Simulation summary

Within r2SCAN+rVV10, STe₇V₂W₂ (space group P3m1) is found to have a unit-cell edge length a of 3.517 angstrom, a c-axis length of 27.80 angstrom, a theoretical density of 7.778 g/cm³, an average nearest-neighbor distance of 2.664 angstrom, a minimum first-shell distance around Te of 2.686 angstrom and a maximum first-shell Te–neighbour separation r_max of 2.740 angstrom.

Within r2SCAN, gallium antimonide-I is found to have a unit-cell edge length a of 6.132 angstrom, a theoretical density of 5.517 g/cm³, an average nearest-neighbor distance of 2.655 angstrom and an average distance from Sb to its 4 nearest neighbors of 2.655 angstrom. Experimentally, it has a = 6.096 Å (300 K) and a density of 5.6137 g/cm³ (single crystal, 298 K).

Within PBEsol, CoMnZn₂ (space group I4/mmm) (at 6 GPa) is found to have a unit-cell edge length a of 3.600 angstrom, a c-axis length of 7.274 angstrom, a theoretical density of 8.617 g/cm³, an average nearest-neighbor distance of 2.546 angstrom, a minimum first-shell distance around Mn of 2.546 angstrom and a maximum first-shell Mn–neighbour separation r_max of 2.559 angstrom.

Within HSEsol, Si₂Th₃ (space group P4/mbm) is found to have a unit-cell edge length a of 7.813 angstrom and a c-axis length of 4.111 angstrom. Experiment gives it a = 7.835, c = 4.154 Å (diffraction).

Within r2SCAN+D3(BJ), CdAl2SnO6 (space group P-3m1) (+1% biaxial strain in the (0001) plane) is found to have a unit-cell edge length a of 3.187 angstrom, a c-axis length of 12.99 angstrom, a theoretical density of 5.537 g/cm³, an average nearest-neighbor distance of 1.910 angstrom, a minimum first-shell distance around Al of 1.696 angstrom and a maximum first-shell Al–neighbour separation r_max of 1.897 angstrom.

MgGa2 (space group Fd-3m) was studied in r2SCAN, where its unit-cell edge length a equals 7.615 angstrom.

Within PBEsol, Mg substituting for Zr in BaZrO3 (space group I4/mcm) (1 in 8) is found to have a unit-cell edge length a of 5.900 angstrom, a c-axis length of 8.358 angstrom, an average distance from the dopant site to its 6 nearest neighbors of 2.108 angstrom and a relative change in volume per atom of -0.174 %.

Within revPBE+D3, TaV₂ Laves phase (space group Fd3̄m) is found to have a unit-cell edge length a of 7.004 angstrom. In experiments on it, a = 7.16 Å (MgCu2 type, neutron diffraction).